Calculated properties

According to r²SCAN, Y4Rh3 in R-3m has an unscreened Drude plasma energy of 3.71 eV, a position of the lowest plasmon resonance of 11.25 eV, a −ε1/ε2 at 633 nm of 0.28, a percentage of solar radiation absorbed by an opaque slab of 43 %, a light transmittance τv of a 10 nm layer of 35 % and a width of the hyperbolic frequency range of 0.00 eV.
According to r²SCAN, MnNi3Al4 in Pmmm has a principal component of the electric field gradient at the manganese site of 2.05 ×10²¹ V/m², a Mn-site field-gradient asymmetry parameter of 0.90, a Mn NQCC (absolute value) of 16.4 MHz and a highest zero-field quadrupole resonance frequency of the Mn nuclei of 4.40 MHz.
According to r²SCAN+U, CaMn3(CO3)4 in R32 (remark: has imaginary modes) has a wavenumber of the most imaginary phonon mode of -56 1/cm, a maximum phonon frequency of 1583 1/cm and a highest zone-centre LO frequency of 1577 1/cm.
According to r²SCAN+rVV10, Cs4NaCuO2Se in P4/mmm has a me* of 0.47 m_e.
According to r²SCAN+rVV10, Cs3Bi2Cl9 in P-3m1 has a valence-band hole effective mass within the ab plane of 2.9 m_e and a m*h,∥c of 0.66 m_e.
According to r²SCAN+U, SrCo2(AsO4)2 in R-3 (calculated at 300 K) has a phonon thermal conductivity in the a direction inside one 100 nm grain of 1.3 W m⁻¹ K⁻¹, an intragrain lattice thermal conductivity along b for a grain size of 100 nm of 1.3 W m⁻¹ K⁻¹ and a c-axis lattice thermal conductivity of a single 100 nm grain of 1.0 W m⁻¹ K⁻¹.
At the HSE06 level, a (110)-oriented surface of K2Li2SnTe4 in Fmm2 (17.3 Å slab) shows a surface electron affinity of 3.99 eV.
At the HSE06 with spin–orbit coupling level, n-type carriers in thortveitite-type Mg2As2O7 shows a S (600 K, doping 1e+18 cm⁻³) of -470 uV/K, a S (600 K, doping 1e+19 cm⁻³) of -276 uV/K and a S (600 K, doping 1e+20 cm⁻³) of -109 uV/K.
At the r²SCAN+rVV10 level, C2H4LiNaO5 in P-1 shows a ratio of bulk modulus to shear modulus of 2.79, a longitudinal sound velocity of 4.66 km/s, a transverse acoustic velocity of 2.30 km/s, an average sound velocity of 2.58 km/s, a θD of 356 K and a lower limit of lattice thermal conductivity of 1.1 W m⁻¹ K⁻¹.
At the HSE06+D3 level, YFI2 in P63/mmc (remark: without LO-TO splitting) shows a highest Γ-point phonon frequency of 301 1/cm.
According to r²SCAN, KTlCdZrS4 in I222 has a cell volume per atom of 25.9 Å³/atom.
According to r²SCAN+U, at 300 K with vibrations, Mo2Si2O7 in C2/m has a finite-temperature volume V at 300 K (r²SCAN+U, vibrations included) of 11.87 Å³/atom.
At the r²SCAN+rVV10 level, LaY2Te3 in P-3m1 shows a per-atom electron population of the occupied Te(5p) states of 4.5 and an occupied Te 5p band centre relative to EF of -4.46 eV.
At the r²SCAN level, Y3MgN in Pm-3m shows an ωp of 1.7 eV, an rms Fermi velocity of 0.21 ×10⁶ m/s, an electron–phonon coupling-weighted log-average phonon energy ħω_log of 10 meV, an Allen–Dynes root-mean-square phonon frequency ω2 of 17 meV, an Eliashberg function moment 2∫ω α²F(ω) dω of 89 meV² and an energy below which phonons contribute 50% of the EPC constant λ of 9.5 meV.
At the r²SCAN level, B20 NiSi in P213 (at 600 K) shows a frequency below which phonons contribute 50% of κL of 86 1/cm and a frequency below which phonons contribute 90% of κL of 170 1/cm.
At the HSE06 level, a (110)-oriented surface of RuPt5Pd4 in P4/mmm (7.7 Å slab) (remark: doubtful: it includes the strain energy of another functional's geometry) shows a surface energy of 1.92 J/m².
According to PBE0, Reuss's bound, as under hydrostatic pressure, CrOCl in Pmmn has a B0 of 2 GPa. In experiments on CrOCl (Pmmn), the bulk modulus is 29 GPa (orthorhombic FeOCl-type layered ambient phase, single crystal, single-crystal x-ray diffraction in diamond anvil cell).
At the r²SCAN level, KNaAl2O(AsO4)2 in Pnma (calculated at 300 K) shows a lattice contribution to the thermal conductivity parallel to a of 0.90 W m⁻¹ K⁻¹ and a lattice contribution to the b-axis thermal conductivity of 1.6 W m⁻¹ K⁻¹.
According to r²SCAN+rVV10, amorphous Si60B40 oxynitride with 50% N (remark: a learned potential made the glass) has an electronic dielectric constant of 2.94 and a total static dielectric constant of 5.29.
At the r²SCAN level, CsSrCuF6 in Imma shows a m*_DOS (electrons) of 11 m_e, an effective density of states for electrons at T = 300 K of 9.7e+20 cm⁻³, a gap to the next-higher conduction band in the same spin channel of 0.61 eV, an effective hole mass of 17 m_e, a valence band DOS mass of 10 m_e and a hole effective density of states (Nv) at 300 K of 8.4e+20 cm⁻³.
According to r²SCAN+rVV10, the (100) surface of ZrTeSeS in P21/m (ending in Se over S) has a Se surface-atom displacement along the outward normal, referenced to the slab center of 0.15 angstrom.
According to r²SCAN, anduoite (RuAs2) (calculated at 300 K) has a phonon thermal conductivity in the a direction inside one 100 nm grain of 19 W m⁻¹ K⁻¹, an intragrain lattice thermal conductivity along b for a grain size of 100 nm of 20 W m⁻¹ K⁻¹ and a c-axis lattice thermal conductivity of a single 100 nm grain of 22 W m⁻¹ K⁻¹.
According to r²SCAN, AcBeThN3 in P21/m has an average Bader volume of Be of 1.7 Å^3, an average Bader volume of Ac of 22.7 Å^3, an average Bader volume of Th of 19.9 Å^3 and an average Bader volume of N of 17.3 Å^3.
According to r²SCAN, CaMn2P2 in P-3m1 has a valence-band hole effective mass within the ab plane of 1.3 m_e and a m*h,∥c of 2.4 m_e.